{"formula": "IrTl3F7", "sg": "Cm", "xc": "HSE", "sizes of the largest moments within atomic spheres (Ir) [μB]": 0.53}
{"formula": "V3ZnO7", "sg": "Pnma", "xc": "HSE", "sizes of the largest moments within atomic spheres (V) [μB]": 0.72}
{"formula": "LaCoPO (lanthanum cobalt oxyphosphide)", "sg": "P4/nmm", "experiment": "ordered moment = 0.295 μB (powder, for Co, dc magnetisation in the ferromagnetic phase)", "xc": "HSE", "sizes of the largest moments within atomic spheres (Co) [μB]": 0.82}
{"formula": "MnCa3O4", "sg": "Pmmm", "xc": "HSE", "sizes of the largest moments within atomic spheres (Mn) [μB]": 4.34}
{"formula": "Yb2NiRuO6", "sg": "C2/m", "xc": "HSE", "sizes of the largest moments within atomic spheres (Ni) [μB]": 1.67, "sizes of the largest moments within atomic spheres (Ru) [μB]": 1.14, "sizes of the largest moments within atomic spheres (Yb) [μB]": 0.98}
{"formula": "NiSeO3 (nickel selenite)", "sg": "Pnma", "experiment": "ordered moment = 2.11 μB (for Ni, 2.3 K, neutron powder diffraction)", "xc": "HSE", "sizes of the largest moments within atomic spheres (Ni) [μB]": 1.73}
{"formula": "perovskite yttrium chromite", "experiment": "ordered moment = 2.45 μB (orthorhombic perovskite, for Cr, 12 K, neutron powder diffraction)", "xc": "HSE", "sizes of the largest moments within atomic spheres (Cr) [μB]": 2.41}
{"formula": "PdCuKF6", "sg": "P2", "xc": "HSE", "sizes of the largest moments within atomic spheres (Cu) [μB]": 0.83, "sizes of the largest moments within atomic spheres (Pd) [μB]": 0.62}
{"formula": "Mo8ZnO10", "sg": "I4_1", "xc": "HSE", "sizes of the largest moments within atomic spheres (Mo) [μB]": 1.07}
{"formula": "V3SrK2F12", "sg": "C2/m", "xc": "HSE", "sizes of the largest moments within atomic spheres (V) [μB]": 2.18}
{"formula": "UIn3I2Br6", "sg": "C2/m", "xc": "HSE", "sizes of the largest moments within atomic spheres (U) [μB]": 2.73}
{"formula": "FeCoMg14O16", "sg": "Pmmm", "xc": "HSE", "sizes of the largest moments within atomic spheres (Fe) [μB]": 3.43, "sizes of the largest moments within atomic spheres (Co) [μB]": 2.58}
{"formula": "KCr3O5", "sg": "C2/m", "xc": "HSE", "sizes of the largest moments within atomic spheres (Cr) [μB]": 2.48}
{"formula": "CrCaKCl6", "sg": "P-31c", "xc": "HSE", "sizes of the largest moments within atomic spheres (Cr) [μB]": 2.77}
{"formula": "HfCu3Cs2F12", "sg": "R-3m", "xc": "HSE", "sizes of the largest moments within atomic spheres (Cu) [μB]": 0.82}
{"formula": "Cs2KC2O6", "sg": "C2/m", "xc": "HSE", "sizes of the largest moments within atomic spheres (O) [μB]": 0.11}